compound & symmetry & case & functional & remark & electrical resistivity at 300 K [μΩ·cm] & experiment \\
\hline
Ni7Ge & Fm-3m & - & PBEsol & - & 9.3 & - \\
C49 HfSi2 & Cmcm & - & r²SCAN & - & 17.0 & resistivity = 60 μΩ cm (orthorhombic, 298 K) \\
LuPt & Cmcm & - & r²SCAN & - & 15.6 & - \\
TaHfSi & Ima2 & - & r²SCAN & - & 28.4 & - \\
Nb4CP2N & P-3m1 & - & r²SCAN & - & 54.7 & - \\
Ru2SrB2 & I4/mmm & - & r²SCAN & - & 58.0 & - \\
LaZnGa & P4/nmm & - & r²SCAN & - & 38.1 & - \\
Ir3ZrCa2 & P6_3/mmc & - & PBEsol with spin–orbit coupling & - & 170.0 & - \\
ZrCa2N2 & P-3m1 & - & r²SCAN & - & 15.7 & - \\
Ta2NbC2 & R-3m & on the lattice of NbV2C2 & PBEsol & - & 10.4 & - \\
inverse Heusler CoFe2Ge & - & - & PBEsol & - & 13.0 & - \\
CaMgAu5 & I-4m2 & - & r²SCAN & - & 17.0 & - \\
NiCuRu2 & P4mm & on the lattice of Ru2PtNi & PBEsol & - & 16.7 & - \\
Nb3B3C & Cmcm & - & r²SCAN & - & 29.0 & - \\
Heusler SnPd2Sc & - & - & PBEsol with spin–orbit coupling & - & 54.0 & resistivity = 86.38 μΩ cm (polycrystal, 300 K, ac van der Pauw four-probe) \\
Cu & Fm-3m & - & r²SCAN & - & 1.7 & resistivity = 1.673 μΩ cm (DC) \\
GaZr6Sb & Pm-3 & - & r²SCAN & doubtful & 102.5 & - \\
CuNiSr2Sb2 & P-6m2 & - & r²SCAN & - & 24.0 & - \\
NiCu3 & Pm-3m & - & r²SCAN & - & 3.0 & Cu0.75Ni0.25 (alloy, Fm-3m): resistivity = 30.6 μΩ cm (polycrystal, 293 K, annealed, nominal composition) \\
CuIrMg4 & I422 & - & PBEsol with spin–orbit coupling & - & 21.0 & - \\
ZnCu3Ca4 & Pmm2 & - & r²SCAN & - & 17.0 & - \\
Hf5Si3 & P6_3/mcm & - & PBEsol with spin–orbit coupling & - & 41.0 & - \\
CaPdAg4 & F-43m & - & PBEsol & - & 12.9 & - \\
InLa3O & P4/mmm & - & PBEsol & - & 35.9 & - \\
SrLa2 & I4/mmm & - & PBEsol & - & 87.3 & - \\
TaZr2Si2 & P4/mbm & - & r²SCAN & - & 15.2 & - \\
Ta3TiC2N2 & R-3m & - & r²SCAN & - & 38.1 & - \\
La3Pd2CuIn3 & P-62m & - & r²SCAN & - & 50.0 & - \\
NiNbHf & Ima2 & on the lattice of TaNbNi & PBEsol & - & 48.3 & - \\
MAX-phase AlTi2N & - & - & PBEsol & - & 17.9 & resistivity = 25 μΩ cm (ceramic) \\
ZnPd2Y3 & P4/mmm & - & PBEsol & - & 26.8 & - \\
Zr2Hf2C3 & C2/m & - & r²SCAN & - & 24.0 & - \\